DFT results

DFT (r2SCAN) gives La2In3Sn3 (space group Pmmm) a convex hull distance ΔE_hull of 0.0 meV/atom, a cohesive energy Ec of 3.70 eV/atom, an electronic density of states at the Fermi level N(EF) of 0.49 per eV per atom, a Sommerfeld parameter γ from the bare DOS at EF of 9.36 mJ/(mol K²), a D_calc of 7.42 g/cc and a formation enthalpy with spin-orbit coupling of -0.601 eV/atom. DFT (r2SCAN) predicts that Na2MnScSe4 (space group P2/m, no. 10) has a convex hull distance ΔE_hull of 17 meV/atom, a cohesive energy Ec of 3.85 eV/atom, an electronic density of states at the Fermi level N(EF) of 0.19 per eV per atom, a Sommerfeld parameter γ from the bare DOS at EF of 3.68 mJ/(mol K²) and a D_calc of 4.31 g/cc. DFT (r2SCAN) gives Fe2VTe4 (space group C2/m) a convex hull distance ΔE_hull of 70 meV/atom, a cohesive energy Ec of 3.54 eV/atom, an electronic density of states at the Fermi level N(EF) of 0.46 per eV per atom, a Sommerfeld parameter γ from the bare DOS at EF of 7.56 mJ/(mol K²), a D_calc of 6.15 g/cc and a formation enthalpy with spin-orbit coupling of -0.233 eV/atom. DFT (r2SCAN) predicts that Yb3Pt3TlPb2 (space group Amm2, no. 38) has a convex hull distance ΔE_hull of 1 meV/atom, a cohesive energy Ec of 4.28 eV/atom, an electronic density of states at the Fermi level N(EF) of 0.91 per eV per atom, a Sommerfeld parameter γ from the bare DOS at EF of 19.26 mJ/(mol K²), a D_calc of 14.1 g/cc and a formation enthalpy with spin-orbit coupling of -0.852 eV/atom. DFT (r2SCAN) predicts that KPdNp2S4 (space group Cmcm) has a convex hull distance ΔE_hull of 15 meV/atom, a cohesive energy Ec of 4.91 eV/atom, an electronic density of states at the Fermi level N(EF) of 0.23 per eV per atom, a Sommerfeld parameter γ from the bare DOS at EF of 4.40 mJ/(mol K²), a D_calc of 6.46 g/cc and a formation enthalpy with spin-orbit coupling of -1.692 eV/atom. DFT (r2SCAN) predicts that V3W2 (space group C2/m) has a convex hull distance ΔE_hull of 5 meV/atom, a cohesive energy Ec of 6.05 eV/atom, an electronic density of states at the Fermi level N(EF) of 1.06 per eV per atom, a Sommerfeld parameter γ from the bare DOS at EF of 12.45 mJ/(mol K²), a D_calc of 12.1 g/cc and a formation enthalpy with spin-orbit coupling of -0.055 eV/atom. DFT (r2SCAN) predicts that Sc3IrZn3Ge2 (space group P-62m, no. 189) has a convex hull distance ΔE_hull of 0.0 meV/atom, a cohesive energy Ec of 4.23 eV/atom, an electronic density of states at the Fermi level N(EF) of 0.47 per eV per atom, a Sommerfeld parameter γ from the bare DOS at EF of 9.90 mJ/(mol K²), a D_calc of 7.17 g/cc and a formation enthalpy with spin-orbit coupling of -0.739 eV/atom. r2SCAN+rVV10 gives TaTe4 (space group P4/ncc) a convex hull distance ΔE_hull of 0.0 meV/atom, a cohesive energy Ec of 3.97 eV/atom, an electronic density of states at the Fermi level N(EF) of 0.15 per eV per atom, a Sommerfeld parameter γ from the bare DOS at EF of 1.75 mJ/(mol K²), a D_calc of 7.76 g/cc and a formation enthalpy with spin-orbit coupling of -0.289 eV/atom. DFT (r2SCAN) predicts that HfZr2C3 (space group P-3m1) has a convex hull distance ΔE_hull of 3 meV/atom, a cohesive energy Ec of 7.79 eV/atom, an electronic density of states at the Fermi level N(EF) of 0.13 per eV per atom, a Sommerfeld parameter γ from the bare DOS at EF of 1.80 mJ/(mol K²), a D_calc of 8.53 g/cc and a formation enthalpy with spin-orbit coupling of -1.028 eV/atom. r2SCAN+rVV10 gives AuCH5SBr3 (space group P1, no. 1) a convex hull distance ΔE_hull of 0.0 meV/atom, a cohesive energy Ec of 3.02 eV/atom, an electronic density of states at the Fermi level N(EF) of 0.04 per eV per atom, a Sommerfeld parameter γ from the bare DOS at EF of 1.2 mJ/(mol K²), a D_calc of 4.42 g/cc and a formation enthalpy with spin-orbit coupling of -0.227 eV/atom. In the lab, CuAl (η, C2/m) shows a density of 5.31 g/cm³. DFT (r2SCAN) predicts that CuAl (space group P21/m, no. 11) has a convex hull distance ΔE_hull of 73 meV/atom, a cohesive energy Ec of 3.91 eV/atom, an electronic density of states at the Fermi level N(EF) of 0.21 per eV per atom, a Sommerfeld parameter γ from the bare DOS at EF of 0.98 mJ/(mol K²) and a D_calc of 5.55 g/cc. DFT (r2SCAN) gives La2Au3 (space group Cmcm) a convex hull distance ΔE_hull of 12 meV/atom, a cohesive energy Ec of 4.51 eV/atom, an electronic density of states at the Fermi level N(EF) of 0.82 per eV per atom, a Sommerfeld parameter γ from the bare DOS at EF of 9.60 mJ/(mol K²), a D_calc of 11.08 g/cc and a formation enthalpy with spin-orbit coupling of -0.907 eV/atom. DFT (r2SCAN) gives Y8RhPd2 (space group C2/m, no. 12) a convex hull distance ΔE_hull of 59 meV/atom, a cohesive energy Ec of 4.71 eV/atom, an electronic density of states at the Fermi level N(EF) of 0.88 per eV per atom, a Sommerfeld parameter γ from the bare DOS at EF of 23.0 mJ/(mol K²) and a D_calc of 5.91 g/cc. DFT (r2SCAN) gives Y3IrGa3Sn2 (space group P-62m, no. 189) a convex hull distance ΔE_hull of 27 meV/atom, a cohesive energy Ec of 4.62 eV/atom, an electronic density of states at the Fermi level N(EF) of 0.22 per eV per atom, a Sommerfeld parameter γ from the bare DOS at EF of 4.77 mJ/(mol K²), a D_calc of 7.67 g/cc and a formation enthalpy with spin-orbit coupling of -0.785 eV/atom. r2SCAN+rVV10 gives Cs2Rb2KSb2As2 (space group C2/m) a convex hull distance ΔE_hull of 11 meV/atom, a cohesive energy Ec of 2.35 eV/atom, an electronic density of states at the Fermi level N(EF) of 0.27 per eV per atom, a Sommerfeld parameter γ from the bare DOS at EF of 5.67 mJ/(mol K²), a D_calc of 4.05 g/cc and a formation enthalpy with spin-orbit coupling of -0.590 eV/atom. DFT (r2SCAN) predicts that MgZrAl2 (space group P4/mmm, no. 123) has a convex hull distance ΔE_hull of 53 meV/atom, a cohesive energy Ec of 4.05 eV/atom, an electronic density of states at the Fermi level N(EF) of 0.27 per eV per atom, a Sommerfeld parameter γ from the bare DOS at EF of 2.52 mJ/(mol K²) and a D_calc of 3.84 g/cc. As measured, LuRu3B2 (P6/mmm) has a Sommerfeld coefficient of 15.18 mJ/(mol K²) (from the normal state's specific heat, on a polycrystal). DFT (r2SCAN) predicts that LuRu3B2 (space group P6/mmm, no. 191) has a convex hull distance ΔE_hull of 35 meV/atom, a cohesive energy Ec of 6.44 eV/atom, an electronic density of states at the Fermi level N(EF) of 0.59 per eV per atom, a Sommerfeld parameter γ from the bare DOS at EF of 8.34 mJ/(mol K²) and a D_calc of 10.77 g/cc. DFT (r2SCAN) predicts that La8PtGa2 (space group C2/m) has a convex hull distance ΔE_hull of 39 meV/atom, a cohesive energy Ec of 4.38 eV/atom, an electronic density of states at the Fermi level N(EF) of 0.79 per eV per atom, a Sommerfeld parameter γ from the bare DOS at EF of 20.4 mJ/(mol K²), a D_calc of 7.10 g/cc and a formation enthalpy with spin-orbit coupling of -0.487 eV/atom. DFT (r2SCAN) gives Zr2Rh3Cu (space group P-3m1, no. 164) a convex hull distance ΔE_hull of 0.0 meV/atom, a cohesive energy Ec of 6.01 eV/atom, an electronic density of states at the Fermi level N(EF) of 0.32 per eV per atom, a Sommerfeld parameter γ from the bare DOS at EF of 4.44 mJ/(mol K²) and a D_calc of 9.68 g/cc. Experiment gives Sr2Bi (I4/mmm) a density of 5.75 g/cm³ (La2Sb type, X-ray diffraction). r2SCAN+rVV10 predicts that Sr2Bi (space group I4/mmm, no. 139) has a convex hull distance ΔE_hull of 25 meV/atom, a cohesive energy Ec of 3.09 eV/atom, an electronic density of states at the Fermi level N(EF) of 0.29 per eV per atom, a Sommerfeld parameter γ from the bare DOS at EF of 2.07 mJ/(mol K²), a D_calc of 5.49 g/cc and a formation enthalpy with spin-orbit coupling of -0.926 eV/atom. DFT (r2SCAN) predicts that Ca2Pt6Ge3 (space group P-62m, no. 189) has a convex hull distance ΔE_hull of 55 meV/atom, a cohesive energy Ec of 5.30 eV/atom, an electronic density of states at the Fermi level N(EF) of 0.39 per eV per atom, a Sommerfeld parameter γ from the bare DOS at EF of 10.1 mJ/(mol K²), a D_calc of 12.08 g/cc and a formation enthalpy with spin-orbit coupling of -0.731 eV/atom. r2SCAN+rVV10 predicts that Tl3Ca2CeS6 (space group C2/m, no. 12) has a convex hull distance ΔE_hull of 82 meV/atom, a cohesive energy Ec of 4.31 eV/atom, an electronic density of states at the Fermi level N(EF) of 0.56 per eV per atom, a Sommerfeld parameter γ from the bare DOS at EF of 15.7 mJ/(mol K²), a D_calc of 5.53 g/cc and a formation enthalpy with spin-orbit coupling of -1.414 eV/atom. DFT (r2SCAN) predicts that Mg2Zn6Ga (space group P-3m1) has a convex hull distance ΔE_hull of 55 meV/atom, a cohesive energy Ec of 1.74 eV/atom, an electronic density of states at the Fermi level N(EF) of 0.21 per eV per atom, a Sommerfeld parameter γ from the bare DOS at EF of 4.41 mJ/(mol K²) and a D_calc of 5.77 g/cc. DFT (r2SCAN) predicts that Ca2Rh4PdSb3 (space group P-4m2, no. 115) has a convex hull distance ΔE_hull of 54 meV/atom, a cohesive energy Ec of 4.45 eV/atom, an electronic density of states at the Fermi level N(EF) of 0.67 per eV per atom, a Sommerfeld parameter γ from the bare DOS at EF of 15.9 mJ/(mol K²), a D_calc of 7.90 g/cc and a formation enthalpy with spin-orbit coupling of -0.680 eV/atom.